Experimental results

formula	unit cell volume (measured) [Å³]
TbCo3B2 (P6/mmm, Z = 1, diffraction)	66
GdAg2 (I4/mmm, Z = 2, diffraction)	131
BaPS3 (P21/c, 20 atoms per cell, diffraction)	509
Ca2H3Br (P-3m1, 6 atoms per cell, cell quoted from ICSD entry 420928)	92